Calculated properties

According to revPBE, gallium aluminum nitride (GaAlN2) (No. 166) (constrained to the InAlN2 lattice) has an electron effective mass of 0.28 m₀.
At the GGA-PBE level, SbAs3Ta4O16 (No. 3) (remark: doubtful) shows an electron effective mass of 0.90 m₀.
According to PET-MAD-S 1.6 (machine-learned potential), the (110) face of thortveitite-type Cd2V2O7 (5.5 Å slab) has a surface energy γ of 0.6 J/m2.
According to GGA-PBEsol, CaGa (Cmcm) has a D(E) averaged from about 0.2 eV below to about 0.2 eV above EF of 0.489 states/eV per atom, an average electron speed at the Fermi level of 5.284 10⁵ m/s, a polarization-averaged intraband plasma energy of 4.218 eV and a mean ρ0 × λ over crystal directions of 17.93 10⁻¹⁶ Ω m².
According to r²SCAN, Na4V2O7 (C2/c) has an enthalpy of formation of -2.4 eV per atom. When Na4V2O7 (phase not stated) is measured, the formation enthalpy is -2918.8 kJ/mol (298 K).
According to HSE, tetragonal PbSnF4 has a calculated bandgap energy of 4.4 eV. In experiments on PbSnF4 (fluorite, Fm-3m), the band gap is 3.5 eV (quenched to room temperature).
At the r²SCAN level, tantalum rhodium hydride (TaRh3H) (No. 221) shows a shear modulus μ of 142 GPa and a Young's modulus E of 366 GPa.
At the r²SCAN level, LiNiIn2 intermetallic (No. 225) shows a solar absorptance of a flat surface of 37 %, a plasmonic figure of merit −ε′/ε″ at 633 nm of 0.00, a reflectance R at λ = 633 nm of 55 %, a visible light transmission (VLT) at 10 nm film thickness of 15 %, a polarization-dependent reflectance difference (633 nm) of 0 points and an average interband ε2 from 800 to 2500 nm of 11.5.
According to r²SCAN, Ba2TeO4 (No. 42) has a calculated bandgap energy of 2.5 eV.
At the GGA-PBEsol level, lead mercury oxide (PbHgO2) (No. 166) (constrained to the BaHgO2 lattice) shows a lowest zone-center optical phonon frequency (negative if imaginary) of -49.97 cm^-1.
At the GGA-PBE level, iron aluminum oxide (Fe3AlO6) (No. 146) shows a maximum magnetic moment on an individual atom of 3.54 μ_B, a μ0M of 0.59 T and a magnetic energy difference ΔE = E_other − EFM (lowest-energy other order) of -201 meV per magnetic atom.
According to r²SCAN, Li5OCl3 (No. 123) has an atomic volume of 14 Å^3/atom.
At the PET-MAD-S 1.6+D3(BJ) (machine-learned potential) level, BaScGeH (No. 187) (remark: without LO-TO splitting) shows a maximum zone-center phonon frequency (no LO-TO splitting) of 844 cm^-1.
At the r²SCAN+D4 level, Si5Br12 (No. 146) shows a density of 3.36 g/cc and an energy above the convex hull of competing phases of 19 meV atom⁻¹.
According to PBEsol+U+V (U and V by linear response), lithium manganese oxide (LiMnO2) (No. 8) (element: Mn) has a maximum atomic moment m_max within PBEsol+U+V of 3.32 μ_B.
At the GGA-PBE level, H4MnO2Cl2 (No. 12) shows a maximum local spin moment of 4.390 μ_B.
At the GGA-PBEsol level, marcasite FeS2 (Pnnm) (+3% uniaxial strain along [001]) shows a lowest zone-center optical phonon frequency (negative if imaginary) of 207.1 cm^-1, a lattice thermal conductivity (κxx + κyy + κzz)/3 at 300 K of 57.88 W/mK and a directionally averaged lattice thermal conductivity at 300 K without isotope scattering of 62.60 W/mK. Experiment gives unstrained FeS2 (Pa-3) a thermal conductivity of 47.8 W/(m K) (single crystal, 295 K).
At the r²SCAN level, scheelite-type YVO4 shows an electron effective mass of 3.79 m₀.
According to PET-OMat-S (machine-learned potential), a neutral Se vacancy in TaMo3S6Se2 (Imm2) (24-atom cell, from the pure elements) (remark: doubtful: it includes the strain energy of another functional's geometry) has a formation energy of 2.6 eV.
At the PBEsol+DMFT at 600 K with a fixed double counting, paramagnetic level, vanadium sulfide (V5S4) (No. 87) shows an energy gap from paramagnetic DMFT of 0.0 eV, a mass enhancement m*/m from DFT+DMFT of 1.3, a Sommerfeld parameter γ per f.u. in dynamical mean-field theory (DMFT) of 18.8 mJ/(mol K²), a highest DMFT-calculated instantaneous local moment along the quantization axis of 1.86 μ_B and a largest long-lived local moment along one axis in paramagnetic DMFT of 0.2 μ_B.
According to HSE06@PBE, GaBNP (No. 156) has a calculated bandgap energy of 1.3 eV.
At the GGA-PBEsol level, delafossite LaCuO2 (R-3m) shows a lowest zone-center optical phonon frequency (negative if imaginary) of 112.8 cm^-1, a lattice thermal conductivity (κxx + κyy + κzz)/3 at 300 K of 14.36 W/mK, an in-plane (⊥ c) lattice thermal conductivity at 300 K of 12.78 W/mK, a lattice thermal conductivity parallel to c (300 K) of 17.52 W/mK and a directionally averaged lattice thermal conductivity at 300 K without isotope scattering of 14.43 W/mK.
At the PBE+D3(BJ) level, a free-standing 2D crystal of copper nickel iodide (CuNi3I8) (No. 12) (thickness 1 layer) shows an energy of cleavage of 0.3 J/m2.
At the PBE0@PBE level, Sn3GeSi2N8 (Pm) (-0.75% biaxial strain in the (100) plane) shows a calculated smallest valence-to-conduction band gap at the same k-point of 3.294 eV.
According to HSE06@PBE, the (010) face of Ga3AlN2P2 (No. 8) (3.5 Å slab) has a calculated bandgap energy of 3.4 eV.
At the HSE06@PBE level, a free-standing 2D crystal of Sn3S2Se4 (No. 146) (thickness 1 layer) shows a calculated bandgap energy of 1.6 eV.
At the GGA-PBEsol level, barium titanium selenide (BaTi3Se6) (No. 162) shows an enthalpy of formation of -1.4 eV per atom.
At the r²SCAN level, TiBeP (P4/nmm) shows a magnetic moment per atom of 0.0 μB per atom.
According to r²SCAN+U, SrLaCoFeO6 (No. 146) has a density of 6.37 g/cc and an energy above the convex hull of competing phases of 1 meV atom⁻¹.
At the GGA-PBE level, cerium sulfide (Ce3S4) (No. 220) shows an enthalpy of formation of -2.0 eV per atom. As measured, Ce3S4 (I-43d) has a formation enthalpy of -1652.7 kJ/mol (cubic, 298 K).
At the PBE+D3(BJ) level, a sheet of BiInSb2Te6 (Cm) (1 layer) shows an energy of cleavage of 0.5 J/m2.
According to r²SCAN, barium strontium thorium oxide (BaSrThO4) (No. 36) has an atomic volume of 18 Å^3/atom.